DFT results

[r2SCAN+rVV10] Zn2GeTe4 (I-42m): vibrational entropy at 50 K = 51.8 J/(mol K), vibrational entropy at 100 K = 124.6 J/(mol K), vibrational entropy at 200 K = 226.8 J/(mol K), vibrational entropy at 298 K = 292.6 J/(mol K), vibrational entropy at 600 K = 411.6 J/(mol K), vibrational entropy at 1000 K = 500.5 J/(mol K)
[DFT-r2SCAN] Sr(NH₂)₂ (P2₁/c): vibrational entropy at 50 K = 13.3 J/(mol K), vibrational entropy at 100 K = 38.5 J/(mol K), vibrational entropy at 200 K = 86.1 J/(mol K), vibrational entropy at 298 K = 123.2 J/(mol K), vibrational entropy at 600 K = 203.7 J/(mol K), vibrational entropy at 1000 K = 270.9 J/(mol K)
[DFT-r2SCAN] MgSiO₃ perovskite: vibrational entropy at 50 K = 0.5 J/(mol K), vibrational entropy at 100 K = 6.0 J/(mol K), vibrational entropy at 200 K = 30.0 J/(mol K), vibrational entropy at 298 K = 57.0 J/(mol K), vibrational entropy at 600 K = 125.0 J/(mol K), vibrational entropy at 1000 K = 183.5 J/(mol K) [measured: standard entropy 57.9 J/(mol K) (298.15 K, relaxation calorimetry)]
[r2SCAN+rVV10] C₆H₄Cl₂N₂NiS (Pmma): vibrational entropy at 50 K = 21 J/(mol K), vibrational entropy at 100 K = 66 J/(mol K), vibrational entropy at 200 K = 149 J/(mol K), vibrational entropy at 298 K = 218 J/(mol K), vibrational entropy at 600 K = 386 J/(mol K), vibrational entropy at 1000 K = 544 J/(mol K)
[DFT-r2SCAN] DyAlO₃ (Pnma): vibrational entropy at 50 K = 4.5 J/(mol K), vibrational entropy at 100 K = 18.0 J/(mol K), vibrational entropy at 200 K = 50.5 J/(mol K), vibrational entropy at 298 K = 82.5 J/(mol K), vibrational entropy at 600 K = 155.0 J/(mol K), vibrational entropy at 1000 K = 215.0 J/(mol K)
[DFT-r2SCAN] Ag₆BiF₁₂ (P1̄): vibrational entropy at 50 K = 108 J/(mol K), vibrational entropy at 100 K = 264 J/(mol K), vibrational entropy at 200 K = 509 J/(mol K), vibrational entropy at 298 K = 676 J/(mol K), vibrational entropy at 600 K = 996 J/(mol K), vibrational entropy at 1000 K = 1233 J/(mol K)
[DFT-r2SCAN] LaHO (P4/nmm): vibrational entropy at 50 K = 4.5 J/(mol K), vibrational entropy at 100 K = 16.2 J/(mol K), vibrational entropy at 200 K = 39.0 J/(mol K), vibrational entropy at 298 K = 57.3 J/(mol K), vibrational entropy at 600 K = 98.7 J/(mol K), vibrational entropy at 1000 K = 133.8 J/(mol K)
[r2SCAN+U] K₂Co(SeO₄)₂·2H₂O (P1̄): vibrational entropy at 50 K = 38 J/(mol K), vibrational entropy at 100 K = 118 J/(mol K), vibrational entropy at 200 K = 260 J/(mol K), vibrational entropy at 298 K = 376 J/(mol K), vibrational entropy at 600 K = 623 J/(mol K), vibrational entropy at 1000 K = 832 J/(mol K)